K4Au2BiAs (Amm2, no. 38) | r²SCAN+rVV10 | calculated energy gap 1.23 eV
CaMg2Ga6 (P6/mmm, no. 191) | r²SCAN | calculated energy gap 0.00 eV
Mg2AsP7 (P1, no. 1), under biaxial strain of +2% in the (001) plane | HSE06 | calculated energy gap 1.14 eV
RbAuSe (Cmcm) | HSE06 | calculated energy gap 2.67 eV
CuGeF6 (P2_1/c, no. 14) | HSE06 | calculated energy gap 4.61 eV
Na3LiPu2O6 (C2/m) | HSE06 | calculated energy gap 2.96 eV
TiMoFe4 (F-43m, no. 216) | r²SCAN | calculated energy gap 0.00 eV
Ca2Mg2Si3Ge3 (Pm, no. 6) | OFR2 | calculated energy gap 0.00 eV
Ga8P4As3Sb (P3m1, no. 156) | HSE06 | calculated energy gap 0.46 eV
HfZr4CN4 (R3m), +0.5% uniaxial strain along [1-100] | PBEsol | calculated energy gap 0.00 eV
(11-20) BaCdOS surface (P6_3mc, no. 186), 8.3 Å thick layer | HSE06 | calculated energy gap 3.18 eV
rock-salt CaTe | rSCAN | calculated energy gap 1.94 eV [observed: optical gap 4.1 eV]
Ba2SrIn2Bi4 (C2/m, no. 12) | HSE06 | calculated energy gap 0.00 eV
Ag2HgSiSe2Te2 (Fmm2, no. 42) | HSEsol | calculated energy gap 0.57 eV
AuGaBrCl3 (P1, no. 1) | r²SCAN+rVV10 | calculated energy gap 2.80 eV
AlB4N5 (I-4m2, no. 119) | r²SCANh | calculated energy gap 4.63 eV